Q: What does DFT (r2SCAN) give for InMgSn2Sr (space group I-4m2, #119)?
A: The K0 is 42 GPa.

Q: What does DFT (r2SCAN) give for Be6NP3 (space group P-1, #2)?
A: The K0 is 107 GPa.

Q: What does DFT (r2SCAN) give for Sc2BC2 (space group I4/mmm)?
A: The K0 is 148 GPa.

Q: What does DFT (r2SCAN) give for Ag2HgI2S (space group Cmc2_1, #36)?
A: The K0 is 26 GPa.

Q: What does DFT (r2SCAN) give for CoCu2Sn4 (space group C2/m, #12)?
A: The K0 is 95 GPa.

Q: What does DFT (r2SCAN) give for Ir2NiPt (space group P4mm, #99)?
A: The K0 is 284 GPa.

Task: estimate the DFT (PBEsol) result for TlBi2 (space group P6/mmm).
Answer: K0 48 GPa

Q: What does DFT (r2SCAN) give for B7RhY3 (space group Cmcm, #63)?
A: The K0 is 171 GPa.

Q: What does SevenNet-0 (machine-learned potential) give for PdRuSc2 (space group P4/mmm, #123)?
A: The K0 is 140 GPa.

Task: estimate the r2SCAN0 result for ferroelectric NNaO2.
Answer: K0 31 GPa
In the lab, it shows a bulk modulus of 21.9 GPa (single crystal, X-ray diffraction in a diamond anvil cell).

Q: What does DFT (r2SCAN) give for As5O24Rb2SbTh4 (space group C2, #5)?
A: The K0 is 75 GPa.

Q: What does DFT (r2SCAN) give for Ca4N4OU (space group I4/m, #87)?
A: The K0 is 112 GPa.